β-Si3N4, magnesium incorporated on the silicon sublattice next to a nitrogen-site vacancy (Mg_Si–V_N) / HSE / (+1/−1) defect level above the top of the valence band 1.31 eV / (+1/−1) defect level below the bottom of the conduction band 4.47 eV / (−1/−2) defect level above the top of the valence band 4.35 eV / (−1/−2) defect level below the bottom of the conduction band 1.43 eV / (−2/−3) defect level above the top of the valence band 4.89 eV / (−2/−3) defect level below the bottom of the conduction band 0.88 eV
TlPb2AlF8 in P-1 / r²SCAN / electron DOS effective mass 0.87 m0 / conduction band effective density of states Nc at 300 K 2e+19 per cm³ / gap to the next-higher conduction band 0.99 eV / effective mass of holes 4.9 m0 / effective hole mass for density of states calculations 10 m0 / valence-band effective DOS at 300 K 8.4e+20 per cm³
Mg2STe in R3m / HSE / computed VBM–CBM gap 2.3 eV
alpha-Sr2VO4 in I4/mmm / GGA-PBEsol / cell length a 3.779 Å / unit-cell parameter c 12.56 Å [experimental value: a = 3.837, c = 12.543 Å (powder, 280 K, high-resolution synchrotron XRD)]
Pm-3m HfRu(100) on Fm-3m MgO(100) / r2SCAN+rVV10 (remark: this method failed a lab check: work of separation) / separation work 1.38 J/m²
Ag8In in I4/mmm / r²SCAN / average volume of silver atoms by Bader partitioning 17.7 Å3 / average volume of indium atoms by Bader partitioning 18.1 Å3
Li4MnTiW2O12 in P1, no. 1 / HSE / largest magnitude of the magnetisation integrated over one Mn-centred atomic sphere 2.57 Bohr magnetons
Y2Be2SiO7 in P-421m, no. 113 / r2SCAN shifted to the HSE06 gap / direct optical absorption onset E_onset at 1 μm⁻¹ 7.03 eV / computed absorption onset energy minus bandgap 0.03 eV / direct optical absorption onset E_onset at 10 μm⁻¹ 7.66 eV / direct absorption coefficient at 589 nm 0.00 per μm / maximum theoretical PV efficiency for a 0.5-micrometer-thick absorber (direct absorption only) 0.0 %
BaAu2Sn2 in I4/mmm, no. 139, shear strain of +1.5% between the [110] and [001] directions / MACE-MPA-0 (machine-learned potential) / lowest optical phonon frequency at Γ (imaginary shown as negative) 35.89 cm^-1
Ca7Sb3N2 in Cmmm / r²SCAN / interband contribution to ε2 at 0.5 eV 12 / interband contribution to ε2 at 0.75 eV 2.7 / interband contribution to ε2 at 1 eV 3.3 / interband contribution to ε2 at 1.25 eV 4.5 / interband contribution to ε2 at 1.5 eV 4.0 / interband contribution to ε2 at 2 eV 2.3
calcite-type InBO3 (10-14) in R-3c, no. 167 / HSE06, as a correction to r2SCAN+rVV10 / surface HSE06-calculated ionization energy (IE) 8.45 eV / E_vac − E_CBM (HSE06, most stable face) 3.66 eV
SrIr2P2 (0001) in P3221, no. 154, outermost layer a half layer of Ir, subsurface P / r²SCAN / tensile surface stress τ averaged over in-plane directions 0.7 N/m
ErMoO4F in P21/c, no. 14, T = 300 K / r²SCAN / median mean free path (MFP) of heat-conducting phonons 27 nm / median heat-carrier speed 2.4 km s⁻¹ / median lifetime of the phonons responsible for heat conduction 9.8 ps
Ba2IrCuGa6 in R-3m / r²SCAN / Ba 5p orbital occupancy per atom 5.9 / occupied Ba 5p band centre relative to EF -14.00 eV / Ir 5d orbital occupancy per atom 8.1 / occupied Ir 5d band centre relative to EF -3.10 eV / Cu 3d orbital occupancy per atom 9.7 / occupied Cu 3d band centre relative to EF -3.55 eV
NaBaTi4VTcO14 in R3, no. 146 / r2SCAN+U / maximum on-site magnetic moment 1.43 Bohr magnetons / magnetization 0.00 T / energy of the lowest non-ferromagnetic order relative to the ferromagnetic state -117.4 meV per magnetic atom
SnGeS3 in P21/c, no. 14 / r2SCAN+rVV10 / cell length a 7.285 Å / b 10.11 Å / unit-cell parameter c 6.855 Å / density 3.919 g/cm³ / ⟨dNN⟩ 2.297 Å / angle between the a and c axes of the conventional cell 105.1 deg [experimental value: b = 10.22, c = 6.873 Å (on the paper's own axes), density 3.879 g/cm³ (monoclinic, calculated from X-ray cell)]